DFT results

LuNaCl4 (Pbcn) was studied in r2SCAN+rVV10, where its B/G ratio equals 2.14, its longitudinal elastic wave velocity (v_l) equals 3.19 km s⁻¹, its speed of sound (transverse waves) equals 1.71 km s⁻¹, its Debye velocity equals 1.91 km s⁻¹, its T_D equals 192 K and its κ_ph,min equals 0.42 W m⁻¹ K⁻¹.
PdIrCa4 (C2/c) was studied in r2SCAN (remark: elastically unstable), where its density equals 4.66 g/cm3.
FeScGe3 (Pbcm) was studied in r2SCAN, where its Sc 3d PDOS at E_F (states/eV/Sc atom) equals 0.62, its Fe 3d PDOS at E_F (states/eV/Fe atom) equals 0.69, its Ge 4s PDOS at E_F (states/eV/Ge atom) equals 0.027 and its Ge 4p PDOS at E_F (states/eV/Ge atom) equals 0.26.
Within r2SCAN+rVV10, Ba3AgO (C2/m) is found to have an absorption cross section per particle volume (C_abs/V) for a small sphere immersed in water, 400 to 700 nm of 40 μm²/μm³ and an absorption cross section per particle volume (C_abs/V) for a small sphere immersed in water, 700 to 1350 nm of 13 μm²/μm³.
Within r2SCAN + spin-orbit coupling, electrons in BaCa2Te3 (P-3m1) is found to have a Seebeck coefficient S at T = 600 K and doping concentration 1e+18 cm⁻³ of -579 uV/K, a Seebeck coefficient S at T = 600 K and doping concentration 1e+19 cm⁻³ of -382 uV/K, a Seebeck coefficient S at T = 600 K and doping concentration 1e+20 cm⁻³ of -193 uV/K and a Seebeck coefficient S at T = 600 K and doping concentration 1e+21 cm⁻³ of -56 uV/K.
CaB12 (Fm-3m) was studied in r2SCAN, where its N(E_F) equals 0.013 per eV per atom.
Within HSE06, MnBa4Sb4 (P4_2/nmc) is found to have a calculated band gap of 0.0 eV.
Within PBEsol, Ni2ZrSi5 (I4/mmm) is found to have a cell volume per atom of 13 Å^3/atom.
Within r2SCAN+rVV10, a-In0.74Ga0.26O1.5 (remark: a learned potential made the glass) is found to have a mean Born effective charge (BEC) on gallium atoms of 2.94 e, a mean Born effective charge (BEC) on indium atoms of 3.25 e and a mean Born effective charge (BEC) on oxygen atoms of -2.12 e.
Within r2SCAN, AuLaCaSi3 (Fmmm) is found to have a single-crystal elastic constant C44 of 41.5 GPa, a single-crystal elastic constant C55 of 63.9 GPa and a single-crystal elastic constant C66 of 52.0 GPa.
A (100)-oriented surface of Sc2CO (Fd-3m) was studied in RPBE, where its E_ad of N using RPBE equals -0.18 eV.
Electrons in Y3Ag3SnS8 (R-3m) was studied in HSE06 + spin-orbit coupling, where its Seebeck coefficient S at T = 600 K and doping concentration 1e+18 cm⁻³ equals -520 uV/K, its Seebeck coefficient S at T = 600 K and doping concentration 1e+19 cm⁻³ equals -325 uV/K and its Seebeck coefficient S at T = 600 K and doping concentration 1e+20 cm⁻³ equals -152 uV/K.
Within PET-OMAD-S (machine-learned potential), MoCa2O5 (C2) (under an applied pressure of 9 GPa) is found to have a minimum optical phonon frequency ω_min at the Γ point (imaginary modes negative) of 153.9 1/cm.
V3O5F (Pc) was studied in r2SCAN+U, where its CBM effective mass equals 4.00 mₑ.
WSi2 on ZnTe(001) was studied in r2SCAN with HSE06 band edges (remark: this method failed a lab check: a barrier's change between two contacts on one III–V crystal; this method failed a lab check: a barrier's change between two nitrides or other such compounds on Si or Ge), where its n-type SBH equals 1.25 eV and its p-type SBH equals 0.71 eV.
Within r2SCAN, SnMoTi2 (P4/mmm) is found to have a shear modulus of 62.8 GPa, a Young's modulus of 165 GPa, a Poisson's ratio (μ) of 0.32, a density of 7.47 g/cm3, a bulk modulus B of 149 GPa and a universal anisotropy index (5G_V/G_R + K_V/K_R − 6) of 0.13.
Within r2SCAN, Zn7PtLa2 (P-4m2) is found to have a number of 5d electrons per lanthanum atom in filled states of 2.7, a band center ε_5d − E_F of occupied La states of -2.08 eV, a number of 4f electrons per lanthanum atom in filled states of 0.2, a band center ε_4f − E_F of occupied La states of -1.56 eV, a number of 5d electrons per platinum atom in filled states of 9.2 and a band center ε_5d − E_F of occupied Pt states of -3.27 eV.
GaZnCuTa (Pmmm) was studied in r2SCAN, where its unsigned quadrupole coupling constant (QCC) of Cu equals 21.7 MHz, its Cu NQR frequency ν_NQR (highest line) equals 10.9 MHz, its EFG tensor eigenvalue V_zz for Zn equals 5.86 ×10²¹ V/m², its asymmetry parameter η of the Zn EFG tensor equals 0.46, its unsigned quadrupole coupling constant (QCC) of Zn equals 17.3 MHz and its Zn NQR frequency ν_NQR (highest line) equals 5.00 MHz.
Within HSE06, Bi4Ir2O11 (P-1) is found to have an electronic dielectric constant of 10.0, a n of 3.17, a birefringence Δn of 0.881, a reflectance R (hν < E_g) of 0.270 and an electronic part of the polarisability (α_el) of 42.4 Å³ per formula unit.
monoclinic CePO4 was studied in PBEsol, where its isotropic shear modulus equals 53.3 GPa, its effective isotropic Young modulus Y equals 139 GPa, its Poisson's ratio (polycrystalline average) equals 0.300, its second-order elastic constant C11 equals 253 GPa, its second-order elastic constant C12 equals 72.1 GPa and its second-order elastic constant C13 equals 71.1 GPa. In experiments on it, the shear modulus is 58 GPa (polycrystal) and the Young's modulus is 150 GPa (polycrystal).
Within HSE06 + spin-orbit coupling, electrons in Ag3TaTe4 (P-43m) is found to have a Seebeck coefficient S at T = 300 K and doping concentration 1e+18 cm⁻³ of -626 uV/K, a Seebeck coefficient S at T = 300 K and doping concentration 1e+19 cm⁻³ of -428 uV/K, a Seebeck coefficient S at T = 300 K and doping concentration 1e+20 cm⁻³ of -234 uV/K and a Seebeck coefficient S at T = 300 K and doping concentration 1e+21 cm⁻³ of -67 uV/K.
Within r2SCAN with the gap of HSE06, with independent particles, MoRa3O6 (Fm-3m) is found to have a highest principal refractive index n_max (450 nm) of 2.26.
Within PBEsol0, Zn3S2Te (P3m1) (-0.5% equibiaxial strain in (0001)) is found to have a calculated band gap of 1.8 eV.
Within r2SCAN+rVV10, Al2TeSe2 (I4_1md) is found to have a bulk modulus of 28 GPa.
Ir3Mg (Imm2) was studied in r2SCAN, where its number of 5d electrons per iridium atom in filled states equals 8.0 and its band center ε_5d − E_F of occupied Ir states equals -3.46 eV.
KAgAl2Cl8 (R-3) was studied in r2SCAN+rVV10, where its electron DOS effective mass equals 0.48 mₑ, its effective DOS N_c (T = 300 K) equals 8.3e+18 cm^-3, its gap to the next-higher conduction band equals 1.82 eV, its hole effective mass equals 7.6 mₑ, its density-of-states mass m_d* for holes equals 12 mₑ and its effective density of states for holes at T = 300 K equals 1.1e+21 cm^-3.
Within r2SCAN, AuAg5F2 (I4/mmm) is found to have an E_form of -0.6 eV atom⁻¹.
Within PBEsol, NpAsTe (P4/nmm) (uniaxial [001] strain of +2%) is found to have a magnetization M of 1.2 μB/atom.
PbFrCl3 (P4/mbm) was studied in HSE06, where its calculated direct band gap equals 2.86 eV, its calculated E_g (with SOC) equals 1.72 eV and its calculated smallest direct gap including spin–orbit coupling (SOC) equals 1.72 eV.
Within r2SCAN+rVV10, Cu2GeTe3 (Imm2) is found to have a percentage of solar radiation absorbed by an opaque slab of 64 %, a daylight transmittance of a 10 nm film of 44 %, a spectral width of the hyperbolic regime of 0.00 eV and a mean interband ε″ (800–2500 nm) of 12.
Within r2SCAN+rVV10, InPb2CsCl8 (P-1) is found to have an EFG tensor eigenvalue V_zz for In of -4.85 ×10²¹ V/m², an asymmetry parameter η of the In EFG tensor of 0.72, an unsigned quadrupole coupling constant (QCC) of In of 90.5 MHz and an In NQR frequency ν_NQR (highest line) of 14.4 MHz.
Within r2SCAN, NiTiH3 (Cmcm) is found to have a mean interband ε″ (800–2500 nm) of 24.